According to GGA-PBEsol, Liᵢ⁰ in tetragonal Cs₃CoCl₅ (I4/mcm, No. 140) (simulation box of 36 atoms) has a net spin moment of the cell of 11 μB and a largest spin moment on one atom of 2.290 μB. At the HSE level, the random-alloy phase of SrAgₓCu₁₋ₓAs (x = 0.5) (P6₃/mmc, No. 194) shows a gaps to the conduction edge at other points (M) of 0.83 eV. According to r²SCAN, L12 HoAl₃ has a nearest neighbours (Ho–Al) of 2.98 Å. At the MACE-MPA-0 (machine-learned potential) level, Cr6RuPd (Pm-3) shows a shear modulus (Hill average) of 66.88 GPa, a Young's modulus (Hill average) of 176.5 GPa, an elastic constant C11 of 278.0 GPa, an elastic constant C12 of 105.0 GPa, an elastic constant C44 of 56.26 GPa and a Poisson's ratio (Hill average) of 0.319. In the lab, CsCl (Pm-3m) shows a volume of 34.84 Å³/atom (diffraction). According to PBE+D3, B2 CsCl has a volume of 35 Å³ per atom. According to r²SCAN, ZnSc8Ti9N18 (P4/mmm) has a shear modulus of 186 GPa and a Young's modulus of 447 GPa. According to r²SCAN+D3, glassy GeSiAsTe (atomic ratio Ge:Si:As:Te = 20:10:27:43) (remark: a learned potential made the glass) has a formation energy of 0.070 eV/atom. At the r²SCAN+rVV10 level, a random alloy of Cd0.486Mg0.514Te (F-43m) shows a mixing energy of 2.1 meV/atom, an interaction parameter of 0.017 eV per shared site, a density of 4.76 g/cm³ and a volume above Vegard's law of -0.1 %. According to r²SCAN, orthorhombic LuAlTa₂O₈ (Cmmm, No. 65) has a hole mass (harmonic mean over directions) of 2.782 m_e. According to r²SCAN+rVV10 with HSE06 band edges, Ni_{Mg} in orthorhombic SrCaMgSbAs (Cmc2₁, No. 36) (under the most favorable growth conditions for the defect) has a formation energy with Fermi level in mid gap of 1.30 eV. According to r²SCAN+rVV10 with HSE06 band edges, a film of ZrO₂(001) (P4₂/nmc) on Zr₃GeO₈(001) (I4̄2m) has a valence offset (film less substrate) of -0.0153 eV and a conduction offset (film less substrate) of -0.0382 eV. According to r²SCAN+rVV10 shifted to the HSE06 gap, Y2Ag2Te3S (Cm) has a theoretical onset above band gap of 0.65 eV, an onset of direct absorption at 10 per μm of 2.40 eV, a direct absorption at 589 nm of 3.2 per μm and an efficiency of an ideal solar cell 0.5 μm thick by direct absorption of 18.1 %. According to HSE, rhombohedral SrNi(CO₃)₂ (R3̄, No. 148) has a theoretical least direct gap of 5.38 eV. At the r²SCAN level, V_{Sn}⁰ (site 2 of 2) in monoclinic Sn₂Si₆C₇Ge (Cm, No. 8) (simulation box of 32 atoms) shows a density of states within about 0.4 eV of the Fermi level of 0.160 states/eV per atom. According to r²SCAN+U, MgCoMnF6 (P-31c) has a theoretical band gap of 3.6 eV. According to r²SCAN, cubic Zr₂Ir₆B (110) (Fm3̄m, No. 225) has a work function of 4.5 eV.